r²SCAN+rVV10 predicts that rhombohedral MgTlLi2SbSe4 (R3m) has a formation energy of -0.9 eV/atom.
r²SCAN+rVV10 predicts that a (101)-oriented surface of tetragonal Al2SbP (I-42d) (a half-occupied layer of Al termination above Sb, from the bulk band edges) has a surface ionization energy of 5.3 eV.
r²SCAN+rVV10 gives monoclinic HfTeS4 (P2/m) an electron effective mass of 0.38 m_e.
DFT (PBEsol) predicts that orthorhombic intermetallic Re2FeSn3 (Cmmm) (fixed Mn2FeSn3 cell) has a density of states within about 0.2 eV of the Fermi level of 0.643 states/eV per atom, a spin polarisation near the Fermi level of -28.96 % and a largest spin moment on one atom of 1.927 μB.
r²SCAN with HSE06 band edges gives a gallium vacancy in orthorhombic GaAgS2 (optimal growth conditions for forming the defect) (remark: further charges may be stable) a formation energy with Fermi level in mid gap of 2.10 eV.
r2SCAN meta-GGA predicts that Ga2Al4O8(O2) (Pnnm) has a density of 3.52 g/cm³, an energy above competing phases of 111 meV/atom and a cohesive energy of 5.64 eV/atom.
r²SCAN+rVV10 gives cubic europium osmium antimonide EuOs4Sb12 (Im-3) a magnetisation of 0.17 T and a spin polarisation at Fermi level of 37 %. Experimentally, it has a saturation moment per atom of 0.3529 μB (1.8 K, magnetisation).
DFT (PBEsol) gives a neutral molybdenum vacancy (next to 8 Ge and 2 Si) in monoclinic Mo2SiGe3 (Cm) (36-atom cell, chemical potentials of the pure elements) a formation energy of 2.7 eV.
r²SCAN+rVV10 with HSE06 band edges predicts that F-43m ZnS(110) on Fm-3m CeO2(110) has a valence offset (film less substrate) of 1.76 eV and a conduction offset (film less substrate) of 1.69 eV.
PET-OMat-S (machine-learned potential) predicts that NbRh2Cu (P4/mmm) has an elastic constant C44 of 100.6 GPa, a Poisson's ratio (Hill average) of 0.302, a longitudinal speed of sound in a polycrystal of 5.729 km/s, a transverse speed of sound in a polycrystal of 3.051 km/s and an elastic Debye temperature of 417.0 K.
r2SCAN meta-GGA predicts that rhombohedral intermetallic Rh4CuGa3 (R-3m) has an electrons per atom (filled shells, Rh 4d) of 8.4, a band centre from the Fermi level (filled shells, Rh 4d) of -2.60 eV, an electrons per atom (filled shells, Cu 3d) of 9.7, a band centre from the Fermi level (filled shells, Cu 3d) of -2.42 eV, an electrons per atom (filled shells, Ga 4s) of 1.0 and a band centre from the Fermi level (filled shells, Ga 4s) of -7.60 eV.
r2SCAN meta-GGA gives a (101)-oriented surface of orthorhombic Ba2SiO4 (Pnma) (2 O termination above Ba) a filled surface states above valence top of 0.68 eV, an empty surface states below conduction bottom of 1.70 eV and a tensile surface stress averaged over directions of 0.1 N/m.